Computed values

With GGA-PBEsol, we obtain for BaTl2Te4 in Cccm a lowest zone-centre optic mode frequency (negative when imaginary) of 15.76 cm-1.
With r2SCAN+rVV10, we obtain for P-3m1 PdTe2(0001) on R3m InSe(0001) a shortest nearest-neighbor distance across the interface of 3.75 angstrom and an interface dipole barrier of 0.11 eV.
With r²SCAN, we obtain for FeGe2 in I4/mcm a plasma frequency ω_p of 2.20 eV, a v_F,rms of 4.27 ×10⁵ m/s, a figure of merit ρ_0λ of 47.0 ×10⁻¹⁶ Ω m², a minimum plasma frequency of 2.13 eV, a largest principal plasma frequency of 2.23 eV and an electrical resistivity times electron mean free path (ρ·λ) for transport along the best axis of 46.2 ×10⁻¹⁶ Ω m².
Calculations on v_Nd in double perovskite Sr₂NdTaO₆ with HSE06 (remark: 4f levels left out) yield a (+3/+2) CTL below the CBM of 4.12 eV.
Calculations on Cu₂ZnTiS₄ in I4̄2m with r2SCAN+SOC yield a spin splitting ΔE_VB of 44 meV, a spin-splitting parameter α of the valence band of 0.47 eV Å and a spin splitting of the conduction band of 0.00 meV.
With BEEF-vdW, we obtain for rock-salt SnSe in Fm3̄m (-1.2% [110] uniaxial strain) a volume per atom of 28.6 Å³/atom. When unstrained SnSe (Fm-3m) is measured, the volume is 27.27 Å³/atom (diffraction).
Calculations on CaHgSiO₄·H₂O in Cc with r²SCAN yield a ΔH_f of -2.00 eV per atom.
Calculations on NiCuZn₄ in C2/m with r²SCAN yield a 3d-projected local density of states at the Fermi level per eV per nickel atom of 0.50, a 3d-projected local density of states at the Fermi level per eV per copper atom of 0.057 and a 3d-projected local density of states at the Fermi level per eV per zinc atom of 0.006.
Calculations on Ta_Si in amorphous silicon-nitrogen-oxygen (36.4 at.% Si, 18.2 at.% N and 45.5 at.% O) (avg. over sites) with HSE06 (remark: this method failed its lab check in oxides; a learned potential made the glass; HSE06 spreads holes too much in silica) yield a U_eff (q = 0) of 0.86 eV.
With CAM-B3LYP, we obtain for ordered CaSe₀.₂₅Te₀.₇₅ in Cmmm (remark: without LO-TO splitting) a highest phonon wavenumber at q = 0 (without LO–TO splitting) of 242 cm-1.
With PBE0-1/3, we obtain for Na₂InGaSe₄ in I4̄ (at 1 gigapascals) a lowest zone-centre optic mode frequency (negative when imaginary) of 54.52 cm-1.
Calculations on the Ca₇CuPt₂O₁₂ (001) surface in C2 (terminated by O over 2 Ca, from the bulk band edges) with HSE06 yield a surface electron affinity χ of 1.19 eV.